Computed values

LAK run on TiW2Mn (P4/nmm, tetragonal), -1.2% biaxial strain in the (001) plane finished: near-Fermi-level density of states (DOS, window half-width ≈ 0.2 eV) = 0.505 states/eV per atom, strain energy = 5.114 meV per atom, mean in-plane stress (negative in compression) = -5.230 GPa
rev-vdW-DF2 run on Hf2VS4Se2 (Cm, monoclinic) finished: near-Fermi-level density of states (DOS, window half-width ≈ 0.2 eV) = 0.485 states/eV per atom, spin polarisation near the Fermi level = 85.53 %, maximum atom-resolved spin moment = 1.075 μB
GGA-PBEsol run on CeCoAs2 (P4/nmm, tetragonal), on the lattice of CePdAs2 (remark: doubtful: the average over energy may be far from the value at the Fermi level itself, and can even change the other way) finished: near-Fermi-level density of states (DOS, window half-width ≈ 0.2 eV) = 1.224 states/eV per atom
rSCAN run on RaNiBr6 (R-3m, rhombohedral) finished: near-Fermi-level density of states (DOS, window half-width ≈ 0.2 eV) = 0.373 states/eV per atom
r²SCAN run on (101) Ti5Ga3 surface (I4/mcm, tetragonal), 6.6 Å film finished: near-Fermi-level density of states (DOS, window half-width ≈ 0.2 eV) = 0.740 states/eV per atom, spin polarisation near the Fermi level = -1.47 %, maximum atom-resolved spin moment = 1.300 μB
GGA-PBEsol run on Ba2GaSi3 (Pmm2, orthorhombic) finished: near-Fermi-level density of states (DOS, window half-width ≈ 0.2 eV) = 0.444 states/eV per atom, direction-averaged Drude plasma frequency = 3.614 eV, orientationally averaged ρλ figure of merit = 20.59 10⁻¹⁶ Ω m²
GGA-PBEsol run on W2RuCu (Cmmm, orthorhombic) finished: near-Fermi-level density of states (DOS, window half-width ≈ 0.2 eV) = 0.580 states/eV per atom, G_VRH = 119.8 GPa, polycrystalline Young's modulus (Hill) = 316.0 GPa, direction-averaged Drude plasma frequency = 5.948 eV, orientationally averaged ρλ figure of merit = 8.970 10⁻¹⁶ Ω m², ν_VRH = 0.319
r²SCAN run on Sc3WO (Pm-3m, cubic), on the lattice of Sc3NbO finished: near-Fermi-level density of states (DOS, window half-width ≈ 0.2 eV) = 0.661 states/eV per atom, direction-averaged Drude plasma frequency = 3.590 eV, orientationally averaged ρλ figure of merit = 16.70 10⁻¹⁶ Ω m²
r²SCAN run on Fe2CoNi (P4/mmm, tetragonal) finished: near-Fermi-level density of states (DOS, window half-width ≈ 0.2 eV) = 0.967 states/eV per atom, mean Fermi velocity ⟨v_F⟩ = 3.095 10⁵ m/s, spin polarisation near the Fermi level = -70.80 %, maximum atom-resolved spin moment = 2.998 μB
GGA-PBEsol run on Ti5Co (P4/mmm) finished: near-Fermi-level density of states (DOS, window half-width ≈ 0.2 eV) = 1.202 states/eV per atom, spin polarisation near the Fermi level = -2.57 %, G_VRH = 51.18 GPa, polycrystalline Young's modulus (Hill) = 136.0 GPa, elastic modulus C11 = 219.1 GPa, elastic modulus C12 = 84.81 GPa
r²SCAN run on Ta3Au2 (I4/mmm, tetragonal) finished: near-Fermi-level density of states (DOS, window half-width ≈ 0.2 eV) = 0.584 states/eV per atom
optB86b-vdW run on Ti3In2, (10-11) film, about 8 Å thick ({411} on the underlying cubic axes), with Tl for the outermost In finished: near-Fermi-level density of states (DOS, window half-width ≈ 0.2 eV) = 1.309 states/eV per atom, spin polarisation near the Fermi level = -14.93 %, maximum atom-resolved spin moment = 0.810 μB
r²SCAN run on CmNi2 (Fd-3m, cubic) (remark: not the ground state) finished: near-Fermi-level density of states (DOS, window half-width ≈ 0.2 eV) = 0.423 states/eV per atom, spin polarisation near the Fermi level = -2.22 %, G_VRH = 46.73 GPa, polycrystalline Young's modulus (Hill) = 125.0 GPa, elastic modulus C11 = 177.9 GPa, elastic modulus C12 = 103.9 GPa
rev-vdW-DF2 run on La2Co2Ge (R-3m, rhombohedral) finished: near-Fermi-level density of states (DOS, window half-width ≈ 0.2 eV) = 1.135 states/eV per atom
GAM run on HgWN2 (P63/mmc, hexagonal) finished: near-Fermi-level density of states (DOS, window half-width ≈ 0.2 eV) = 0.531 states/eV per atom
GGA-PBEsol run on Mn3Ga (P63/mmc, hexagonal), at 4 GPa (remark: not the ground state) finished: near-Fermi-level density of states (DOS, window half-width ≈ 0.2 eV) = 1.486 states/eV per atom, spin polarisation near the Fermi level = 60.18 %, maximum atom-resolved spin moment = 1.002 μB, E_MAE (easy axis > 0) = -0.159 meV per atom, MCA energy density (+ easy axis, − easy plane) = -2.288 MJ/m³, orbital contribution to the magnetic moment of the most magnetic element = 0.002 μB [measured: Mn3Ga (D0_22, I4/mmm) at ambient pressure: magnetic anisotropy constant 1 MJ/m³ (298 K); Mn3Ga (I4/mmm) at ambient pressure: ordered moment 2 μB (powder, for Mn, neutron diffraction)]
r²SCAN run on MnFeAl2 (P4/mmm, tetragonal) (remark: doubtful: it relaxed to a cell whose proportions differ from the given one's by over 8%) finished: near-Fermi-level density of states (DOS, window half-width ≈ 0.2 eV) = 0.666 states/eV per atom, mean Fermi velocity ⟨v_F⟩ = 3.680 10⁵ m/s, spin polarisation near the Fermi level = -54.42 %, elastic modulus C11 = -11.39 GPa, elastic modulus C12 = 226.0 GPa, elastic modulus C13 = 67.31 GPa
SCAN run on Zr4NiPdP2 (Pm, monoclinic) finished: near-Fermi-level density of states (DOS, window half-width ≈ 0.2 eV) = 0.599 states/eV per atom
r²SCAN run on CuZnIn2 (P63/mmc, hexagonal) finished: near-Fermi-level density of states (DOS, window half-width ≈ 0.2 eV) = 0.335 states/eV per atom
MS-PBEl run on Zr3Ir2PdGaAl2 (Amm2) finished: near-Fermi-level density of states (DOS, window half-width ≈ 0.2 eV) = 0.435 states/eV per atom
HSE run on Ca2Au2PSb (P3m1, trigonal) finished: near-Fermi-level density of states (DOS, window half-width ≈ 0.2 eV) = 0.060 states/eV per atom, G_VRH = 30.86 GPa, polycrystalline Young's modulus (Hill) = 79.08 GPa, elastic modulus C11 = 145.7 GPa, elastic modulus C12 = 76.80 GPa, elastic modulus C13 = 23.21 GPa
rVV10 run on GeSbTe3 (R3m, rhombohedral) finished: near-Fermi-level density of states (DOS, window half-width ≈ 0.2 eV) = 0.630 states/eV per atom
HSE03 run on Zr3GaC (Pm-3m) finished: near-Fermi-level density of states (DOS, window half-width ≈ 0.2 eV) = 0.389 states/eV per atom, G_VRH = 85.00 GPa, polycrystalline Young's modulus (Hill) = 213.6 GPa, elastic modulus C11 = 303.8 GPa, elastic modulus C12 = 67.65 GPa, elastic modulus C44 = 68.05 GPa
vdW-DF-C09 run on Sr3Fe2O5 (Immm), at 2 GPa finished: near-Fermi-level density of states (DOS, window half-width ≈ 0.2 eV) = 0.534 states/eV per atom, spin polarisation near the Fermi level = -62.24 %, maximum atom-resolved spin moment = 2.720 μB [measured: Sr3Fe2O5 (Immm) at ambient pressure: ordered moment 2.76 μB (for Fe, 1.4 K, neutron powder diffraction)]